DFT results

| formula | space group | case | method | remark | magnetic moment [μB/atom] | expt. |
|---|---|---|---|---|---|---|
| VMg$_{4}$O$_{5}$ | No. 139 | - | r2SCAN+U | - | 0.00 | - |
| TaIrO$_{5}$ | No. 62 | - | r2SCAN+rVV10 | - | 0.00 | - |
| Al$_{2}$MnCaO$_{6}$ | No. 15 | - | r2SCAN+U | the magnetic order is undecided | 0.30 | - |
| Hf4CoAg | F-43m | - | r2SCAN | the magnetic order is undecided | 0.03 | - |
| TaMoO$_{4}$ | No. 10 | - | r2SCAN+rVV10 | - | 0.50 | - |
| Ca2As2O7 | Imma | - | r2SCAN | - | 0.00 | - |
| ZnCdO$_{2}$ | No. 156 | - | HSE06 | - | 0.00 | - |
| AmRbTe$_{4}$ | No. 125 | - | r2SCAN+rVV10 | - | 1.05 | - |
| V$_{4}$BaO$_{8}$ | No. 12 | - | r2SCAN+U | - | 0.46 | - |
| thoreaulite (Ta$_{2}$SnO$_{6}$) | - | - | HSE06 | - | 0.00 | - |
| Pt$_{3}$CoO$_{6}$ | No. 65 | at 4 GPa | r2SCAN | not the ground state | 0.30 | - |
| Cu$_{2}$MgGe | No. 141 | - | r2SCAN | - | 0.00 | - |
| NiAu$_{6}$V | No. 123 | - | vdW-DF2 | - | 0.00 | - |
| AlHg$_{2}$RbTe$_{4}$ | No. 152 | - | r2SCAN | - | 0.00 | - |
| L12 Pd$_{3}$Fe | - | spins alternating (110) planes | r2SCAN | - | 0.00 | Pd3Fe (Cu3Au type (L1_2), Pm-3m): saturation moment per atom 0.975 μB |
| Fe$_{2}$La$_{2}$O$_{3}$S$_{2}$(100) slab | No. 139 | 5.9 Å film | HSE06 | - | 0.81 | - |
| RhScO$_{3}$ | No. 161 | - | r2SCAN+rVV10 | - | 0.00 | - |
| D019 Fe3Sn | P63/mmc | -1.2% biaxial strain in the (0001) plane | HSE06 | - | 2.14 | Fe3Sn (P63/mmc): net moment 1.7 μB/atom (at 2 K, by SQUID magnetometry, on a single crystal) |
| Zr3Ag4Zn2 | Cccm | - | r2SCAN | - | 0.00 | - |
| Ir2Co3 | I4/mmm | - | r2SCAN | - | 1.29 | - |
| MnS$_{2}$ | No. 164 | +1.2% biaxial strain in the (0001) plane | MVS | - | 1.00 | - |
| Sc$_{31}$BaSe$_{32}$ | No. 123 | - | r2SCAN | - | 0.00 | - |
| La2NiS | C2/m | - | r2SCAN+rVV10 | - | 0.00 | - |
| Mg2ZnS3 | Cmc21 | - | r2SCAN | - | 0.00 | - |